Computed values

We ran r²SCAN on Ag6PdY2 (No. 12) and found that its volume is 19.4 Å³/atom.
When NiZr3O (No. 63) (-1% biaxial strain in the (001) plane) is calculated with HISS, the volume is 15.7 Å³/atom.
When Ni5Mo (No. 189) (at 10 GPa) is calculated with r²SCAN, the volume is 10.8 Å³/atom.
When CsRbLi2S2 (P4mm) is calculated with GGA-PBEsol, the volume is 24.3 Å³/atom.
When L10 FeNi (No. 123) (-1.5% uniaxial strain along [100]) is calculated with MACE-MPA-0 (machine-learned potential) (remark: not the ground state), the volume is 11.3 Å³/atom. As measured, unstrained FeNi (P4/mmm) has a volume of 11.49 Å³/atom (diffraction).
When NbMnRuGa (F-43m) (-3% biaxial strain in the (001) plane) is calculated with r2SCAN+rVV10, the volume is 13.7 Å³/atom.
When Au2PbSiS4 (No. 23) is calculated with HSE, the volume is 25.3 Å³/atom.
We ran r²SCAN on In2Li2GeSe6 (No. 9) and found that its volume is 26.5 Å³/atom. When In2Li2GeSe6 (Cc) is measured, the volume is 25.68 Å³/atom (296 K, diffraction).
When PbHfO3 (P63/mmc) is calculated with r²SCAN, the volume is 14.5 Å³/atom. Experimentally, PbHfO3 (Pbam) has a volume of 14.10 Å³/atom (100 K, diffraction).
We ran r2SCANh on beta-dimolybdenum nitride and found that its volume is 11.8 Å³/atom. In the lab, it shows a volume of 11.76 Å³/atom (diffraction).
When AgIrCa2C (No. 123) is calculated with r²SCAN, the volume is 20.2 Å³/atom.
We ran WC on In2ZnLaMg (No. 107) and found that its volume is 23.8 Å³/atom.
When TiIn2NaCl6 (No. 148) is calculated with GGA-PBEsol, the volume is 25.5 Å³/atom.
We ran r2SCAN+rVV10 on BiLa4Se2S (No. 74) and found that its volume is 29.5 Å³/atom.
We ran HSE on layered perovskite Ta2SrK2O7 (-1% uniaxial strain along [110]) and found that its volume is 14.3 Å³/atom. In the lab, unstrained Ta2SrK2O7 (I4/mmm) shows a volume of 14.42 Å³/atom (diffraction).
We ran OFR2 on Sn2GeSi5 (P3m1) (-1.6% biaxial strain in the (0001) plane) and found that its volume is 23.0 Å³/atom.
When AuScSi (No. 11) is calculated with r²SCAN, the volume is 17.3 Å³/atom. As measured, AuScSi (P-6m2) has a volume of 17.42 Å³/atom (diffraction).
When NbNi4Ga (P-1) is calculated with r²SCAN, the volume is 12.2 Å³/atom.
We ran rev-vdW-DF2 on Ba2CN2Br2 (No. 12) and found that its volume is 26.3 Å³/atom.
When MoTiC2 (No. 141) is calculated with r²SCAN, the volume is 10.2 Å³/atom.
We ran GGA-PBEsol on Sc2C (discandium carbide) (No. 164) (-0.5% biaxial strain in the (0001) plane) and found that its volume is 17.4 Å³/atom.
We ran r²SCAN on In3Pd2Ca3Ge (No. 189) and found that its volume is 23.1 Å³/atom.
We ran r²SCAN on InGa2Sn (Cmcm) and found that its volume is 23.0 Å³/atom.
When BiAgBa (No. 194) is calculated with r2SCAN+rVV10, the volume is 32.7 Å³/atom. Experiment gives BiAgBa (P63/mmc) a volume of 32.17 Å³/atom (293 K, diffraction).
When tetragonal lanthanum niobate is calculated with HSE, the volume is 14.1 Å³/atom. In the lab, LaNbO4 (C2/c) shows a volume of 13.85 Å³/atom (diffraction).
When PdBaTeO6 (No. 149) is calculated with r²SCAN, the volume is 15.3 Å³/atom.
When Sn6As2TeS3 (C2/m) is calculated with r2SCAN+rVV10, the volume is 25.1 Å³/atom.
When LiBe4N3 (Cmcm) is calculated with r²SCAN, the volume is 7.9 Å³/atom.
When VPuO5 (No. 15) is calculated with r²SCAN, the volume is 15.9 Å³/atom.
When TaN (tantalum nitride) (No. 109) is calculated with r²SCAN, the volume is 10.8 Å³/atom. When TaN (P6/mmm) is measured, the volume is 11.28 Å³/atom (diffraction).
We ran GGA-PBEsol on MgCsAs (No. 129) and found that its volume is 30.2 Å³/atom.
We ran r²SCAN on Ni3Sn4 (C2/m) and found that its volume is 17.7 Å³/atom. In experiments on it, the volume is 17.86 Å³/atom (diffraction).